DFT results

- ScNa3Br6 (space group P-31c): r2SCAN+rVV10 effective mass of electrons 20.00 m0
- NpSr2N3 (space group Cmc21): r²SCAN volume per atom 17 Å3/atom
- CrRb2CsO4 (space group I-42m): r2SCAN+U shifted to the HSE06 gap RI at 589 nm (polarization ⊥ c) 1.77, n (E ∥ c, λ = 589 nm) 1.76
- InHf4C2S (space group P-6m2): r²SCAN calculated electronic band gap 0.0 eV
- Rb2BaMgBr6 (space group P21/c): r2SCAN+rVV10 unsigned quadrupole coupling constant (QCC) of Ba 7.05 MHz, maximum barium nuclear quadrupole resonance (NQR) frequency 3.53 MHz, electric field gradient Vzz at Mg 0.20 ×10²¹ V/m², quadrupole asymmetry parameter for magnesium 0.48, unsigned quadrupole coupling constant (QCC) of Mg 0.965 MHz, maximum magnesium nuclear quadrupole resonance (NQR) frequency 0.278 MHz
- Ir2TiAl (space group I4/mmm): r²SCAN real relative permittivity (n² − k²) at 633 nm 21, imaginary part of the dielectric constant at a wavelength of 633 nm 16
- Al2InPt8 (space group C2/m): r²SCAN product of resistivity and electron mean free path along the least favourable axis 18.7 ×10⁻¹⁶ Ω m²
- Heusler Co2MnSi (space group Fm-3m), (001) in-plane biaxial strain of +1%, no out-of-plane cell relaxation: PET-OMat-S (machine-learned potential) lowest ω_opt(Γ) (< 0 if imaginary) 232.0 1/cm
- WLi5Br8 (space group Cmmm): r2SCAN+U effective mass of electrons 8.40 m0
- HfLaN2 (space group R-3m): r²SCAN total DOS at the Fermi energy calculated with SOC 0.27 per eV per atom, binding energy per atom relative to free atoms (SOC included) 6.64 eV atom⁻¹
- GaInNa2Te4 (space group I-4): r2SCAN+rVV10 E_above_hull 24 meV atom⁻¹, cohesive energy per atom 2.94 eV atom⁻¹, D_calc 4.39 g/cm³, formation enthalpy with spin-orbit coupling -0.689 eV atom⁻¹
- Hf3CO2 (space group Immm), -1% biaxial strain in the (001) plane: r²SCAN density of electronic states g(E) within roughly 0.2 eV on either side of the Fermi level 0.263 states/eV per atom, total energy per atom referenced to zero strain 3.036 meV atom⁻¹, half-trace of the in-plane stress tensor (compression negative) -4.329 GPa
- orthorhombic Si2N2O, chromium hopping between interstitial positions, charge state +2, unpaired electrons: 4: r²SCAN Em along [0 0 1] 0.30 eV
- SnZrS4, two-dimensional (2D) nanosheet: r²SCAN electron affinity χ 6.3 eV
- SnRbCsSe2S (space group C2/m): r2SCAN+rVV10 calculated electronic band gap 2.4 eV
- Ag6SiO8S (space group I41/amd), positive charge carriers (holes): r2SCAN with spin–orbit coupling (remark: The undoped crystal's own electrons and holes change the coefficient by 10 μV/K or more up to 10¹⁹ per cm³ at 300 K, up to 10²⁰ at 600 K and up to 10²⁰ at 900 K, and the second set's often at heavier doping and lower temperature too. Those values, of which some even have their sign reversed, hang on the gap, and on giving electrons and holes the same relaxation time. r2SCAN usually makes a gap too narrow. HSE06 gives these bands a gap of 0.90 eV) Seebeck coefficient at 300 K and a carrier concentration of 1e+18 cm⁻³ -50 μV K⁻¹, Seebeck coefficient at 300 K and a carrier concentration of 1e+19 cm⁻³ 179 μV K⁻¹, Seebeck coefficient at 300 K and a carrier concentration of 1e+20 cm⁻³ 150 μV K⁻¹, Seebeck coefficient at 300 K and a carrier concentration of 1e+21 cm⁻³ 28 μV K⁻¹
- Al3Au2Y2 (space group C2/m): r²SCAN mean Bader charge on yttrium atoms 1.65 e, mean Bader charge on gold atoms -2.63 e, mean Bader charge on aluminum atoms 0.65 e
- AuIr2Y6Te3 (space group C2/m): r2SCAN+rVV10 average Bader volume of Y 16.1 Å^3, average Bader volume of Ir 34.9 Å^3, average Bader volume of Au 34.4 Å^3, average Bader volume of Te 40.5 Å^3
- VHfSr2O6 (space group C2/m): HSE06 calculated minimum direct band gap 2.41 eV, calculated band-gap energy (incl. SOC) 2.41 eV
- CoPd2HfSi4 (space group Pm): PBEsol density of electronic states g(E) within roughly 0.2 eV on either side of the Fermi level 0.363 states/eV per atom
- Ag3TlNa2Br6 (space group C2/m): r2SCAN+rVV10 shifted to the HSE06 gap energy at which direct absorption first reaches 1 per micrometre 3.71 eV, calculated excess of the optical onset over the energy gap 0.65 eV, energy at which direct absorption first reaches 10 per micrometre 4.13 eV, α at 589 nm (direct transitions only) 0.00 per μm, maximum theoretical PV efficiency for a 0.5-micrometer-thick absorber (direct absorption only) 0.4 %
- Y8Ca (space group I4/mmm): r²SCAN Ca 3d projected DOS at the Fermi level (states/eV per Ca atom) 0.49, Y 4d projected DOS at the Fermi level (states/eV per Y atom) 0.90
- RbBe2NpCl8 (space group R-3): r2SCAN+rVV10 magnetization 0.16 T
- Ga6Mg2Y (space group P6/mmm): r²SCAN C11 112 GPa, C12 50.5 GPa, C13 56.9 GPa, C33 56.9 GPa, C44 34.0 GPa
- AgPtCa6 (space group Amm2): r²SCAN total DOS at the Fermi energy calculated with SOC 0.70 per eV per atom
- Cu3Zr2Sc3 (space group Immm): r²SCAN abs. cross section per particle volume (small sphere in water, 400–700 nm) 20 μm²/μm³, abs. cross section per particle volume (small sphere in water, 700–1350 nm) 6.1 μm²/μm³
- Ni3AlAg2Cu9 (space group Cm): r²SCAN total magnetic moment per atom 0.1 μB per atom
- MgFe2Rh4Al (space group P4/mmm): r²SCAN average Bader volume of Mg 4.8 Å^3, average Bader volume of Fe 10.6 Å^3, average Bader volume of Rh 19.3 Å^3, average Bader volume of Al 5.5 Å^3
- BiPd6Sr2 (space group C2/m): r²SCAN volume per atom 21 Å3/atom
- Ba3In2P4 (space group C2/c), holes: HSE06 with spin–orbit coupling Seebeck coefficient at 900 K and a carrier concentration of 1e+18 cm⁻³ 611 μV K⁻¹, Seebeck coefficient at 900 K and a carrier concentration of 1e+19 cm⁻³ 414 μV K⁻¹, Seebeck coefficient at 900 K and a carrier concentration of 1e+20 cm⁻³ 230 μV K⁻¹, Seebeck coefficient at 900 K and a carrier concentration of 1e+21 cm⁻³ 99 μV K⁻¹
- BiAl2Sb (space group I-42d): r²SCAN (remark: signs depend on the cell's orientation) SHG tensor component d14 -105 pm/V
- C9H11NOS (space group P-1): r2SCAN+rVV10 volume per atom 9 Å3/atom; vs measured: volume = 10.15 Å³/atom (296 K, diffraction)